{"compound": "SrAl2(P2O7)2", "space_group": "P-1, no. 2", "system": "holes", "method": "HSE06 + SOC", "remark": "The holes are so heavy that they may hop rather than move in bands, which the calculation assumes", "Seebeck coefficient at 300 K (doping 1e+18 per cm³) [μV/K]": 734, "Seebeck coefficient at 300 K (doping 1e+19 per cm³) [μV/K]": 535, "Seebeck coefficient at 300 K (doping 1e+20 per cm³) [μV/K]": 337, "Seebeck coefficient at 300 K (doping 1e+21 per cm³) [μV/K]": 145}
{"compound": "PdSc2NpO8", "space_group": "Cmmm, no. 65", "method": "r²SCAN", "energy above hull [meV/atom]": 62, "cohesive energy [eV/atom]": 5.96, "density [g/cm³]": 6.34, "formation energy with spin-orbit coupling [eV/atom]": -2.717}
{"compound": "Y2ScTe", "space_group": "Amm2, no. 38", "method": "r²SCAN+rVV10", "resistivity times mean free path along worst axis [×10⁻¹⁶ Ω m²]": 107}
{"compound": "CoAl (110)/CuAl2-structured Ta2Si (101)", "method": "r²SCAN+rVV10", "work of separation [J/m²]": 3.74, "work of adhesion (at most twice the metal's surface energy) [J/m²]": 3.74, "contact angle [degrees]": 67, "spacing [Å]": 2.04}
{"compound": "1T-SnS2", "system": "Nb-for-Sn substitution", "method": "HSE06", "transition level above valence band (+1/0) [eV]": 1.28, "transition level below conduction band (+1/0) [eV]": 1.11}
{"compound": "Sn3Ge4C", "space_group": "P3m1, no. 156", "system": "+2% [0001] uniaxial strain", "method": "r²SCAN", "energy relative to the unstrained cell [meV/atom]": 4.414, "uniaxial stress, positive in tension [GPa]": 2.915}
{"compound": "4H-SiC", "space_group": "P6_3mc, no. 186", "system": "S-for-C substitution next to the H interstitial", "method": "HSE06", "net spin moment (charge +1) [μB]": 0}
{"compound": "Co2VSe3", "space_group": "P63/mmc", "method": "r²SCAN", "volume [Å³ per atom]": 17.0}
{"compound": "calcite-type InBO3", "system": "In vacancy", "method": "r²SCAN with HSE06 band edges", "remark": "further charges may be stable", "transition level above valence band (-2/-3) [eV]": 2.68, "transition level below conduction band (-2/-3) [eV]": 2.02}
{"compound": "SrMgGe", "space_group": "Pnma, no. 62", "system": "La-for-Sr substitution, Δμ at the growth limit of lowest defect ΔHf", "method": "r²SCAN with HSE06 band edges", "remark": "further charges may be stable", "formation energy with Fermi level in mid gap [eV]": 0.11}
{"compound": "Na3U2NpS6", "space_group": "C2/m, no. 12", "method": "r²SCAN", "electrons per atom (filled shells, U 6d)": 2.1, "electrons per atom (filled shells, U 5f)": 3.1, "band centre from the Fermi level (filled shells, U 5f) [eV]": -0.79, "electrons per atom (filled shells, Np 6d)": 2.0, "electrons per atom (filled shells, Np 5f)": 4.1, "band centre from the Fermi level (filled shells, Np 5f) [eV]": -1.49}
{"compound": "Ca3Rh2Zn", "space_group": "R-3c, no. 167", "method": "r²SCAN", "field gradient Vzz (Zn) [×10²¹ V/m²]": -9.85, "field gradient's asymmetry (Zn)": 0.00, "quadrupole coupling size (Zn) [MHz]": 29.1, "highest NQR line (Zn) [MHz]": 8.72}
{"compound": "CdTiGa2", "space_group": "P4/mmm, no. 123", "method": "r²SCAN", "density of states within about 0.4 eV of the Fermi level [states/eV per atom]": 0.351, "shear modulus (Hill average) [GPa]": 53.26, "Young's modulus (Hill average) [GPa]": 136.2, "elastic constant C11 [GPa]": 172.1, "elastic constant C12 [GPa]": 68.30, "elastic constant C13 [GPa]": 64.02}
{"compound": "SrAl2O4", "space_group": "P2_1, no. 4", "experiment": "volume 13.71 Å³/atom (diffraction)", "method": "r²SCAN+rVV10", "volume [Å³ per atom]": 13.5}
{"compound": "Fe2NiSi", "space_group": "Imm2, no. 44", "method": "PBEsol+DMFT", "computed band gap [eV]": 0.00}
{"compound": "LaPd9In2", "space_group": "P4/mmm", "method": "r²SCAN", "interband ε2 (0.5 eV)": 42, "interband ε2 (0.75 eV)": 48, "interband ε2 (1 eV)": 41, "interband ε2 (1.25 eV)": 27, "interband ε2 (1.5 eV)": 25, "interband ε2 (2 eV)": 23}
{"compound": "FeCoAlSi", "space_group": "Pmmm, no. 47", "method": "r²SCAN", "electrons per atom (filled shells, Fe 3d)": 7.2, "band centre from the Fermi level (filled shells, Fe 3d) [eV]": -2.15, "electrons per atom (filled shells, Co 3d)": 8.1, "band centre from the Fermi level (filled shells, Co 3d) [eV]": -2.53, "electrons per atom (filled shells, Al 3p)": 2.3, "band centre from the Fermi level (filled shells, Al 3p) [eV]": -5.25}
{"compound": "Cr5Te4", "space_group": "I4/m", "method": "MACE-MPA-0 (machine-learned potential)", "remark": "without LO-TO splitting", "top optical phonon [cm⁻¹]": 201}
{"compound": "RbZnTiOF5", "space_group": "Imma, no. 74", "method": "PBE0", "volume [Å³ per atom]": 15.3}
{"compound": "IrPTe", "space_group": "P2_1/c, no. 14", "method": "r²SCAN", "bulk modulus [GPa]": 154}
{"compound": "KPF6", "space_group": "R-3, no. 148", "method": "HSE06", "computed band gap [eV]": 10.07}
{"compound": "Sc2Mn2Ge2C", "space_group": "C2/m, no. 12", "method": "r²SCAN", "log moment slope with log volume": 1.57, "hydrostatic bulk modulus [GPa]": 102}
{"compound": "CrAu14Ge", "space_group": "Amm2", "method": "r²SCAN", "electrons per atom (filled shells, Ge 4p)": 2.9, "band centre from the Fermi level (filled shells, Ge 4p) [eV]": -4.09}
{"compound": "Nb3Au on 4H-SiC(0001)", "method": "r²SCAN", "interface energy [J/m²]": 1.70}